crystal  symmetry  case  experimental value  method  result
calcium cyanamide  R-3m  -  -  GGA-PBEsol  shear modulus (Hill average) 19.82 GPa; Young's modulus (Hill average) 54.64 GPa; elastic constant C11 102.8 GPa; elastic constant C12 38.21 GPa; elastic constant C13 56.50 GPa
iridium  -  -  shear modulus = 208.88 GPa (A1 (fcc)), Young's modulus = 510 GPa (298 K, annealed), C11 = 580 GPa (single crystal, 300 K), C12 = 242 GPa (single crystal, 300 K), C44 = 256 GPa (fcc, 298 K), Poisson's ratio = 0.26  PET-OMAD-S (machine-learned potential)  shear modulus (Hill average) 260.1 GPa; Young's modulus (Hill average) 637.1 GPa; elastic constant C11 675.3 GPa; elastic constant C12 240.9 GPa; elastic constant C44 293.4 GPa; Poisson's ratio (Hill average) 0.225
pyrite FeS2  Pa-3  at 20 GPa  FeS2 (Pa-3) at ambient pressure: C11 = 381.8 GPa (single crystal, 300 K); FeS2 (pyrite, Pa-3) at ambient pressure: shear modulus = 125.8 GPa, Young's modulus = 299.9 GPa, C12 = 31 GPa (single crystal, 298 K), C44 = 105.2 GPa (single crystal, 298 K)  GGA-PBEsol  shear modulus (Hill average) 187.0 GPa; Young's modulus (Hill average) 456.8 GPa; elastic constant C11 616.9 GPa; elastic constant C12 101.2 GPa; elastic constant C44 150.5 GPa
indium nitride  -  at a pressure of 3 GPa  InN (P63mc): C11 = 225 GPa (film, grazing-incidence inelastic x-ray scattering), C13 = 108 GPa (film, grazing-incidence inelastic x-ray scattering), C33 = 265 GPa (film, grazing-incidence inelastic x-ray scattering); InN (P63mc) at ambient pressure: C12 = 104 GPa (298 K)  PET-OMAD-S (machine-learned potential)  shear modulus (Hill average) 48.24 GPa; Young's modulus (Hill average) 130.4 GPa; elastic constant C11 216.1 GPa; elastic constant C12 121.2 GPa; elastic constant C13 103.1 GPa; elastic constant C33 226.8 GPa
In4P3As  P-4m2  -  -  GGA-PBEsol  shear modulus (Hill average) 30.91 GPa; Young's modulus (Hill average) 79.85 GPa; elastic constant C11 112.5 GPa; elastic constant C12 29.19 GPa; elastic constant C13 50.41 GPa
potassium strontium bromide KSrBr3  P4/mbm  -  -  GGA-PBE  shear modulus (Hill average) 6.97 GPa; Young's modulus (Hill average) 18.42 GPa; elastic constant C11 22.20 GPa; elastic constant C12 17.14 GPa; elastic constant C13 7.79 GPa
dolomite-type MgCdC2O6  R-3  -  -  PET-OMAD-S (machine-learned potential)  shear modulus (Hill average) 47.88 GPa; Young's modulus (Hill average) 124.9 GPa; highest zone-centre vibration of the computed cell 1404 cm⁻¹; energy of mixing from CdCO3 and MgCO3 in the R-3c structure -5.454 meV/atom; Poisson's ratio (Hill average) 0.304; longitudinal speed of sound in a polycrystal 6.413 km/s
rocksalt barium selenide  -  -  -  GGA-PBEsol  shear modulus (Hill average) 23.15 GPa; Young's modulus (Hill average) 58.29 GPa; elastic constant C11 94.54 GPa; elastic constant C12 13.17 GPa; elastic constant C44 15.57 GPa